{"formula": "rhombohedral SrCa2WO6", "sg": "R3, rhombohedral", "xc": "r2SCAN", "principal EFG component V_zz at the Sr site [×10²¹ V/m²]": 5.46, "η_Q(Sr)": 0.00, "unsigned quadrupole coupling constant (QCC) of Sr [MHz]": 40.2, "max. NQR freq. (Sr) [MHz]": 6.71, "principal EFG component V_zz at the W site [×10²¹ V/m²]": 2.33, "η_Q(W)": 0.00}
{"formula": "orthorhombic YMgCo2Ni2", "sg": "Imm2, orthorhombic", "xc": "r2SCAN", "d ln M/d ln V": 0.98, "B [GPa]": 120}
{"formula": "triclinic CuMoO4", "sg": "P-1, triclinic", "xc": "r2SCAN", "mean onsite force constant of the copper atoms [N/m]": 202, "mean onsite force constant of the molybdenum atoms [N/m]": 755, "mean onsite force constant of the oxygen atoms [N/m]": 251}
{"formula": "ZrMnSi", "sg": "Pnma", "xc": "r2SCAN", "total magnetic moment per atom [μ_B/atom]": 0.00}
{"formula": "2H-AlN", "case": "calcium–germanium defect pair (Ca_Al–Ge_Al)", "xc": "HSE06", "binding energy (Fermi energy at the valence band edge, isolated defects minus complex) [eV]": -0.14, "binding energy (Fermi energy at mid-gap, isolated defects minus complex) [eV]": 0.59, "binding energy (Fermi energy at the conduction band edge, isolated defects minus complex) [eV]": -0.15, "binding energy (neutral defects, isolated defects minus complex) [eV]": 4.80}
{"formula": "ZrTi2Pt9", "sg": "P4/mmm", "xc": "r2SCAN", "Zr 4d projected DOS at the Fermi level (states/eV per Zr atom)": 0.13, "Ti 3d projected DOS at the Fermi level (states/eV per Ti atom)": 0.55, "Pt 5d projected DOS at the Fermi level (states/eV per Pt atom)": 0.058}
{"formula": "triclinic PbMo2O5(SeO3)2", "sg": "P-1, triclinic", "xc": "r2SCAN+rVV10", "energy per unit area required to peel a layer from the bulk [meV/Å²]": 22.0, "E_exfol/atom [meV atom⁻¹]": 49, "monolayer ionization potential [eV]": 7.43}
{"formula": "C16H12O9", "sg": "P-1", "xc": "r2SCAN+rVV10", "energy above the convex hull [meV atom⁻¹]": 159, "cohesive energy [eV per atom]": 5.31, "volumetric mass density [g/cc]": 1.60}
{"formula": "hexagonal RbSr(CO3)F", "sg": "P-6m2, hexagonal", "case": "electrons as charge carriers", "xc": "r2SCAN+SOC", "600 K Seebeck coefficient when doped to 1e+18 carriers per cubic centimeter [μV/K]": -512, "600 K Seebeck coefficient when doped to 1e+19 carriers per cubic centimeter [μV/K]": -316, "600 K Seebeck coefficient when doped to 1e+20 carriers per cubic centimeter [μV/K]": -137}
{"formula": "orthorhombic Sr4RhZn3", "sg": "Pmm2, orthorhombic", "xc": "r2SCAN", "elastic constant C44 [GPa]": 21.0, "elastic constant C55 [GPa]": 15.2, "elastic constant C66 [GPa]": 15.7}
{"formula": "orthorhombic Cu2Co3PtAl2", "sg": "Pmmm, orthorhombic", "xc": "r2SCAN", "density of states within about 0.2 eV of the Fermi energy [states/eV per atom]": 0.474, "spin polarization near the Fermi level [%]": -32.70, "maximum atom-resolved spin moment [Bohr magnetons]": 1.797}
{"formula": "Sr2Al2SiO7", "sg": "P21", "xc": "r2SCAN", "elastic constant C46 [GPa]": 0.7}
{"formula": "trigonal ordered SrAl0.5Ga0.5SnH", "sg": "P3m1, trigonal", "xc": "MACE-MPA-0 (machine-learned potential)", "remark": "without LO-TO splitting", "ω_max(Γ) [cm^-1]": 1311}
{"formula": "tetragonal La2Ir4ZnGa3", "sg": "P-4m2, tetragonal", "xc": "r2SCAN", "B_0 [GPa]": 143}
{"formula": "monoclinic CuInMo2O8", "sg": "C2/c, monoclinic", "xc": "r2SCAN", "high-frequency dielectric constant": 10.0, "ionic contribution to the dielectric constant": 12.2, "refractive index n": 3.17, "birefringence δ": 0.703, "reflectance R (hν < E_g)": 0.271, "α_el [Å³ per formula unit]": 24.6}
{"formula": "tetragonal TaCu3Al2", "sg": "P4/mmm, tetragonal", "xc": "HSE06", "calculated bandgap [eV]": 0.00}
{"formula": "Tl6I5Br", "sg": "C2/m", "xc": "r2SCAN+rVV10 shifted to the HSE06 gap", "n_∞": 2.37, "high-frequency dielectric constant": 5.62, "n at 589 nm": 2.56, "birefringence Δn at long wavelengths": 0.009, "Δn(589 nm)": 0.012, "direct optical absorption onset E_onset at 1 μm⁻¹ [eV]": 2.68}
{"formula": "orthorhombic HfVSi", "sg": "Pnma, orthorhombic", "xc": "r2SCAN", "Hf 5d projected DOS at the Fermi level (states/eV per Hf atom)": 0.51, "V 3d projected DOS at the Fermi level (states/eV per V atom)": 1.03, "Si 3p projected DOS at the Fermi level (states/eV per Si atom)": 0.11}
{"formula": "tetragonal NbCo5Ga4", "sg": "P4/mmm, tetragonal", "xc": "r2SCAN", "ħω_p [eV]": 3.09, "Fermi velocity v_F (rms) [×10⁵ m/s]": 3.79, "product of electrical resistivity ρ and carrier mean free path λ [×10⁻¹⁶ Ω m²]": 21.1, "plasma frequency along the direction where it is lowest [eV]": 2.45, "largest principal plasma frequency [eV]": 3.36, "resistivity × MFP along the best axis [×10⁻¹⁶ Ω m²]": 17.5}
{"formula": "wurtzite ZnS", "sg": "P63mc", "case": "started as wurtzite", "experiment": "ZnS (phase not stated): electronic permittivity = 5, refractive index = 2.356 (Ag-activated); ZnS (wurtzite, P63mc): size of the birefringence = 0.02", "xc": "r2SCAN", "lowest q = 0 optical phonon frequency ν_opt (minus sign if imaginary) [cm^-1]": 71.89, "direction-averaged optical dielectric constant": 5.381, "zero-frequency electronic refractive index (directional average)": 2.320, "double refraction (n_e − n_o)": 0.023}
{"formula": "monoclinic Y2ScZrN4", "sg": "P2/m, monoclinic", "xc": "r2SCAN", "position of the reflectivity dip [nm]": 650, "dip reflectance [%]": 1}
{"formula": "Al2CS", "sg": "I-42d", "case": "Si on Al's site", "xc": "r2SCAN with HSE06 band edges", "ε(0/+1) − E_v [eV]": 2.48, "donor ionization energy (0/+1) [eV]": 0.05}
{"formula": "tetragonal TiPtCuZn", "sg": "I-4m2, tetragonal", "xc": "MACE-MPA-0 (machine-learned potential)", "lowest q = 0 optical phonon frequency ν_opt (minus sign if imaginary) [cm^-1]": 93.41}
{"formula": "SrTa4O11", "sg": "P6322", "xc": "a hybrid's calculation of manganese's light (HSE06 ΔSCF on r2SCAN+U's structure, scaled to measurement)", "emission energy E_em of Mn²⁺ [eV]": 2.097}
{"formula": "Hf3TiRh4As4", "sg": "P-43m", "xc": "r2SCAN", "directionally averaged hole effective mass (harmonic mean) [m_0]": 0.326, "highest Γ-point phonon frequency of the simulation cell [cm^-1]": 256.9, "excess enthalpy over a mechanical mixture of F-43m TiRhAs and F-43m HfRhAs [meV atom⁻¹]": 5.749}
{"formula": "orthorhombic ScNiPdPt", "sg": "Pmmm, orthorhombic", "xc": "r2SCAN", "Ni-site μ_spin magnitude (incl. SOC) [Bohr magnetons]": 0.54, "total spin magnetic moment with spin-orbit coupling [μB per formula unit]": 0.55}
{"formula": "cubic Na3TeF", "sg": "Pm-3m, cubic", "case": "under biaxial strain of +0.5% in the (001) plane", "xc": "HSE06", "remark": "doubtful", "directionally averaged hole effective mass (harmonic mean) [m_0]": 0.764}
{"formula": "tetragonal Mo2N(001)/hexagonal InN(11-20)", "xc": "r2SCAN+rVV10", "remark": "this method failed a lab check: work of separation", "work of separation [J/m2]": 2.80}
{"formula": "monoclinic Ag2MnSe3S", "sg": "P21, monoclinic", "xc": "r2SCAN+rVV10", "site magnetic moment (max.) [Bohr magnetons]": 4.21, "spontaneous magnetization [T]": 0.00, "ferromagnetic stabilization energy relative to the lowest competing magnetic order [meV per magnetic atom]": -49}
{"formula": "tetragonal CaZn3Ge", "sg": "P4mm, tetragonal", "xc": "PBEsol", "B_0 [GPa]": 67}
{"formula": "hexagonal Ag6InSn", "sg": "P-6m2, hexagonal", "xc": "PET-OMAD-S (machine-learned potential)", "lowest q = 0 optical phonon frequency ν_opt (minus sign if imaginary) [cm^-1]": 54.75}
{"formula": "hexagonal AgAlO2(10-10)/cubic SrTiO3(110)", "xc": "r2SCAN+rVV10", "work of separation [J/m2]": 0.706, "smallest cross-interface atomic separation [angstrom]": 2.03, "interface dipole barrier [eV]": 1.05}